Computed values

Th3P4-type La<sub>3</sub>Se<sub>4</sub> | PBE+D3 | atomic volume: 26 Å3/atom; vs experiment: volume 26.56 Å³/atom (diffraction)
CrPuO<sub>3</sub> (space group #62) | r2SCAN+U | atomic volume: 12 Å3/atom
Bi<sub>7</sub>AlTi<sub>16</sub>O<sub>44</sub> (space group #1) | r2SCANh | atomic volume: 12 Å3/atom
CsSnPBr<sub>6</sub> (space group #149) | SCAN | atomic volume: 40 Å3/atom
Sc<sub>4</sub>AsSe<sub>4</sub> (space group #87) | r²SCAN | atomic volume: 23 Å3/atom
Ga<sub>4</sub>PAsSb<sub>2</sub> (space group #25) | PBEsol+D4+SOC | atomic volume: 24 Å3/atom
TaNiCo<sub>4</sub> (space group #216) | HSE | atomic volume: 12 Å3/atom
LiAg<sub>2</sub>NbSe<sub>3</sub>S (space group #8) | PET-OMat-S (machine-learned potential) | atomic volume: 30 Å3/atom
SbAsS<sub>2</sub>F<sub>2</sub> (space group #31) | HSE06+D3(BJ) | atomic volume: 17 Å3/atom
RuIr2 (space group P-3m1) | PET-OMat-S (machine-learned potential) | atomic volume: 14 Å3/atom
Ag2HfO3 (space group R3) | r²SCAN | atomic volume: 15 Å3/atom
V<sub>5</sub>MnRu<sub>2</sub> (space group #139) | r²SCAN | atomic volume: 13 Å3/atom
Ba<sub>2</sub>ZrPdO<sub>6</sub> (space group #225) | r²SCAN | atomic volume: 14 Å3/atom
TbZnAl (space group #194) | r²SCAN | atomic volume: 21 Å3/atom
Rb<sub>2</sub>SiH<sub>6</sub> (space group #225), (111) plane strained biaxially by -2% | GGA-PBEsol | atomic volume: 14 Å3/atom
Rb2SrCl6 (space group C2/m) | r2SCAN+rVV10 | atomic volume: 31 Å3/atom